MnGe₂Se₄ (space group Pnma); r2SCANh; largest atom-resolved magnetic moment 4.50 μ_B; volume magnetization μ0M 0.00 T
MnFe₂Pd (space group P4mm); r2SCAN (remark: the magnetic order is undecided); largest atom-resolved magnetic moment 4.13 μ_B; volume magnetization μ0M 0.00 T; absolute DOS spin polarization at EF 0.00 %; FM stabilisation energy against the most favourable competing order -1 meV per magnetic atom
LaCdGa (space group P6₃/mmc); r2SCAN; largest atom-resolved magnetic moment 0.05 μ_B; volume magnetization μ0M 0.02 T; absolute DOS spin polarization at EF 4 %
KFeO₂ (potassium ferrite) (space group Pna2₁); r2SCAN+U; largest atom-resolved magnetic moment 3.68 μ_B; volume magnetization μ0M 0.00 T; FM stabilisation energy against the most favourable competing order -315 meV per magnetic atom [experiment: KFeO2 (Pbca): ordered moment = 3.91 μB (for Fe, neutron powder diffraction)]
Sr₇CuW₁₆O₄₈ (space group P1); r2SCAN+U; largest atom-resolved magnetic moment 0.46 μ_B; volume magnetization μ0M 0.17 T; FM stabilisation energy against the most favourable competing order 3 meV per magnetic atom
CsCr₂OsO₆ (space group P6₃/mcm); r2SCAN+U (remark: the magnetic order is undecided); largest atom-resolved magnetic moment 2.43 μ_B; volume magnetization μ0M 0.00 T; FM stabilisation energy against the most favourable competing order -48 meV per magnetic atom
NiV₂S₄ (space group C2/m); r2SCAN; largest atom-resolved magnetic moment 1.57 μ_B; volume magnetization μ0M 0.21 T; absolute DOS spin polarization at EF 100 %; FM stabilisation energy against the most favourable competing order -61 meV per magnetic atom
B20 iron germanide (space group P2₁3); r2SCAN; largest atom-resolved magnetic moment 2.26 μ_B; volume magnetization μ0M 0.00 T; absolute DOS spin polarization at EF 0.00 %; FM stabilisation energy against the most favourable competing order -16 meV per magnetic atom [experiment: ordered moment = 1 μB (cubic B20, for Fe, quoted from earlier work), saturation moment per atom = 0.5 μB (B20, bulk, field-saturated helimagnet)]
florenskyite (TiFeP); r2SCAN; largest atom-resolved magnetic moment 2.06 μ_B; volume magnetization μ0M 0.00 T; absolute DOS spin polarization at EF 0.00 %; FM stabilisation energy against the most favourable competing order -53 meV per magnetic atom
Cs₂Cr₂Te₃ (space group P1̄); r2SCAN (remark: the magnetic order is undecided); largest atom-resolved magnetic moment 3.67 μ_B; volume magnetization μ0M 0.08 T; FM stabilisation energy against the most favourable competing order -39 meV per magnetic atom
Fe₂Ni (space group I4/mmm); r2SCAN; largest atom-resolved magnetic moment 2.95 μ_B; volume magnetization μ0M 2.21 T; absolute DOS spin polarization at EF 75 %; FM stabilisation energy against the most favourable competing order 55 meV per magnetic atom
NiMo₃Te₃ (space group C2/m); r2SCAN+rVV10; largest atom-resolved magnetic moment 0.79 μ_B; volume magnetization μ0M 0.00 T; absolute DOS spin polarization at EF 0.00 %; FM stabilisation energy against the most favourable competing order -20.1 meV per magnetic atom
CaZn2CoTe4 (space group P3m1); r2SCAN (remark: the magnetic order is undecided); largest atom-resolved magnetic moment 2.06 μ_B; volume magnetization μ0M 0.10 T; absolute DOS spin polarization at EF 38 %; FM stabilisation energy against the most favourable competing order 0.0 meV per magnetic atom
CaZrMn₄Si₄ (space group P4/mmm); r2SCAN; largest atom-resolved magnetic moment 2.39 μ_B; volume magnetization μ0M 0.00 T; absolute DOS spin polarization at EF 0.00 %; FM stabilisation energy against the most favourable competing order -20 meV per magnetic atom
AlTa₂O₆ (space group P4₂/mnm); r2SCAN; largest atom-resolved magnetic moment 0.18 μ_B; volume magnetization μ0M 0.00 T; FM stabilisation energy against the most favourable competing order -11 meV per magnetic atom
La₁₀ThCoNiSb₁₁ (space group P1); r2SCAN (remark: the magnetic order is undecided); largest atom-resolved magnetic moment 1.63 μ_B; volume magnetization μ0M 0.00 T; absolute DOS spin polarization at EF 0.00 %; FM stabilisation energy against the most favourable competing order -3 meV per magnetic atom
YCrMoN₄ (space group P2₁/m); r2SCAN; largest atom-resolved magnetic moment 2.30 μ_B; volume magnetization μ0M 0.00 T; FM stabilisation energy against the most favourable competing order -13 meV per magnetic atom
VI₃ (vanadium triiodide) (space group P6₃/mcm); r2SCAN+U+rVV10 (remark: the magnetic order is undecided); largest atom-resolved magnetic moment 2.01 μ_B; volume magnetization μ0M 0.00 T; FM stabilisation energy against the most favourable competing order -1 meV per magnetic atom [experiment: VI3 (R-3): saturation moment per atom = 0.3 μB (magnetization)]
Ca₂FeOsO₆ (space group P2₁); r2SCAN+U; largest atom-resolved magnetic moment 3.85 μ_B; volume magnetization μ0M 0.00 T; FM stabilisation energy against the most favourable competing order -227 meV per magnetic atom
FeSi₂₆C₂₇ (space group F4̄3m); r2SCAN; largest atom-resolved magnetic moment 2.99 μ_B; volume magnetization μ0M 0.08 T; absolute DOS spin polarization at EF 100 %; FM stabilisation energy against the most favourable competing order 11 meV per magnetic atom
Ti2Co2NiCuIn2 (space group P4/nmm); PBEsol (remark: the magnetic order is undecided); largest atom-resolved magnetic moment 0.87 μ_B; volume magnetization μ0M 0.19 T; absolute DOS spin polarization at EF 26 %; FM stabilisation energy against the most favourable competing order 1 meV per magnetic atom
MnGa₂ (space group P1̄); r2SCAN; largest atom-resolved magnetic moment 3.50 μ_B; volume magnetization μ0M 0.00 T; absolute DOS spin polarization at EF 0.00 %; FM stabilisation energy against the most favourable competing order -178 meV per magnetic atom
Pb₂VO₄ (space group P4₂/mbc); r2SCAN; largest atom-resolved magnetic moment 0.82 μ_B; volume magnetization μ0M 0.11 T; FM stabilisation energy against the most favourable competing order 1 meV per magnetic atom
trirutile cobalt antimonate; r2SCAN; largest atom-resolved magnetic moment 2.56 μ_B; volume magnetization μ0M 0.00 T; FM stabilisation energy against the most favourable competing order -6 meV per magnetic atom [experiment: ordered moment = 3.3 μB (powder, for Co, neutron diffraction)]
SrCoRuO₅ (space group C2/c); r2SCAN+U; largest atom-resolved magnetic moment 2.75 μ_B; volume magnetization μ0M 0.11 T; FM stabilisation energy against the most favourable competing order -209 meV per magnetic atom
MgMnTa₂Se₆ (space group P1); r2SCAN+rVV10 (remark: the magnetic order is undecided); largest atom-resolved magnetic moment 4.33 μ_B; volume magnetization μ0M 0.11 T; absolute DOS spin polarization at EF 5 %; FM stabilisation energy against the most favourable competing order -26 meV per magnetic atom
Zr₃Cu₅ (space group P2₁); r2SCAN (remark: the magnetic order is undecided); largest atom-resolved magnetic moment 0.13 μ_B; volume magnetization μ0M 0.03 T; absolute DOS spin polarization at EF 3 %
hcp dysprosium; r2SCAN (remark: 4f moments left out; the magnetic order is undecided); largest atom-resolved magnetic moment 0.35 μ_B; volume magnetization μ0M 0.22 T; absolute DOS spin polarization at EF 1 %; FM stabilisation energy against the most favourable competing order 1 meV per magnetic atom [experiment: ordered moment = 9.5 μB (for Dy, same in ferromagnetic and helical states, neutron diffraction), saturation magnetisation = 3.67 T (hcp, 0 K)]
MgNi₄S₅ (space group Amm2); r2SCAN+rVV10 (remark: the magnetic order is undecided); largest atom-resolved magnetic moment 1.27 μ_B; volume magnetization μ0M 0.00 T; absolute DOS spin polarization at EF 0.00 %
CaZr₅C₃ (space group P3m1); r2SCAN (remark: the magnetic order is undecided); largest atom-resolved magnetic moment 0.15 μ_B; volume magnetization μ0M 0.02 T; absolute DOS spin polarization at EF 28 %; FM stabilisation energy against the most favourable competing order 0.0 meV per magnetic atom
Fe₂CoIr (space group Fm3̄m); r2SCAN; largest atom-resolved magnetic moment 3.27 μ_B; volume magnetization μ0M 2.12 T; absolute DOS spin polarization at EF 59 %; FM stabilisation energy against the most favourable competing order 182 meV per magnetic atom
GaMo3N5 (space group Cm); r2SCAN (remark: the magnetic order is undecided); largest atom-resolved magnetic moment 0.11 μ_B; volume magnetization μ0M 0.00 T; absolute DOS spin polarization at EF 45 %